compound  symmetry  system  theory  result  observed
cooperite (platinum(II) sulfide) (PtS)  -  -  PBEsol  lowest optical phonon frequency at Γ (imaginary shown as negative) 107.3 cm-1; average linear thermal expansion coefficient at 300 K 3.499 ppm/°C; linear thermal expansion coefficient perpendicular to the c axis at 300 K 2.448 ppm/°C; αc at 300 K 5.600 ppm/°C; mode-averaged Grüneisen parameter at T = 300 K 0.744; heat capacity at 300 K under constant pressure 43.18 J/(mol K)  heat capacity 43.4 J/(mol K) (298.15 K, evaluated table of thermochemical data)
trigonal Al2BSb3  P3m1  -  PBEsol  lowest optical phonon frequency at Γ (imaginary shown as negative) 43.12 cm-1; average linear thermal expansion coefficient at 300 K 5.012 ppm/°C; mode-averaged Grüneisen parameter at T = 300 K 0.639; heat capacity at 300 K under constant pressure 132.60 J/(mol K); absolute entropy at 298.15 K 181.50 J/(mol K)  -
rock-salt HfN  Fm-3m  at 3 GPa  PBEsol  average linear thermal expansion coefficient at 300 K 5.746 ppm/°C; mode-averaged Grüneisen parameter at T = 300 K 1.812; heat capacity at 300 K under constant pressure 39.74 J/(mol K); absolute entropy at 298.15 K 43.50 J/(mol K)  HfN (Fm-3m) at ambient pressure: heat capacity 39.4 J/(mol K) (298.15 K); HfN (cubic, Fm-3m) at ambient pressure: standard entropy 45.2 J/(mol K) (298 K); HfN (fcc, Fm-3m) at ambient pressure: linear thermal expansion coefficient 6.9 10⁻⁶/K
K4Li4Te3S  I4mm  -  PET-OMAD-S (machine-learned potential)  average linear thermal expansion coefficient at 300 K 28.32 ppm/°C; mode-averaged Grüneisen parameter at T = 300 K 1.151; heat capacity at 300 K under constant pressure 288.0 J/(mol K); absolute entropy at 298.15 K 441.7 J/(mol K)  -
rhombohedral ordered Mg0.8Hg0.2O  R-3m  -  r2SCAN, harmonic, at constant volume  harmonic vibrational heat capacity at 298 K calculated with r2SCAN 38.0 J/(mol K)  -
orthorhombic ordered Zr0.25Ti0.75O2  C222  -  PBEsol  average linear thermal expansion coefficient at 300 K 5.293 ppm/°C; mode-averaged Grüneisen parameter at T = 300 K 1.118; heat capacity at 300 K under constant pressure 56.79 J/(mol K); absolute entropy at 298.15 K 54.72 J/(mol K)  -
monoclinic ordered Ta0.5Nb0.5P4  C2  -  a learned potential, quasi-harmonic to first order, at constant pressure, on a structure that the potential relaxed and DFT didn't  constant-pressure heat capacity at 300 K from a machine-learning potential 104.5 J/(mol K)  -
Heusler HfPd2Al  -  -  PBEsol  lowest optical phonon frequency at Γ (imaginary shown as negative) 81.42 cm-1; average linear thermal expansion coefficient at 300 K 11.78 ppm/°C; mode-averaged Grüneisen parameter at T = 300 K 2.442; heat capacity at 300 K under constant pressure 99.56 J/(mol K); absolute entropy at 298.15 K 164.80 J/(mol K)  linear thermal expansion coefficient 14 10⁻⁶/K (cubic Heusler, 293 to 723 K, high-temperature powder x-ray diffraction)
hexagonal Zr7Sn intermetallic  P-6m2  -  a learned potential, quasi-harmonic to first order, at constant pressure, on a structure that the potential relaxed and DFT didn't  constant-pressure heat capacity at 300 K from a machine-learning potential 194.4 J/(mol K)  -
trigonal CaAlSiH  P3m1  -  PBEsol  lowest optical phonon frequency at Γ (imaginary shown as negative) 182.4 cm-1; average linear thermal expansion coefficient at 300 K 14.54 ppm/°C; linear thermal expansion coefficient perpendicular to the c axis at 300 K 7.443 ppm/°C; αc at 300 K 28.75 ppm/°C; mode-averaged Grüneisen parameter at T = 300 K 1.153; heat capacity at 300 K under constant pressure 74.16 J/(mol K)  -
B2 MgTl  -  -  PBEsol  average linear thermal expansion coefficient at 300 K 28.45 ppm/°C; mode-averaged Grüneisen parameter at T = 300 K 1.965; heat capacity at 300 K under constant pressure 51.68 J/(mol K); absolute entropy at 298.15 K 97.08 J/(mol K)  -
TiReH3  P4/nmm  element: H  a learned potential, harmonic, on a structure that the potential relaxed and DFT didn't  ω_upper/ω_lower of the lowest phonon gap (MLIP, 1 if none) 3.53; zero-point energy from a machine-learned potential 157.8 meV per atom; vibrational entropy at 298 K from a machine-learning potential 62.0 J/(mol K); H phonon band center (MLIP) 1284 cm-1; MLIP-predicted per-axis RMS thermal displacement of H atoms at 298 K 0.123 Å  -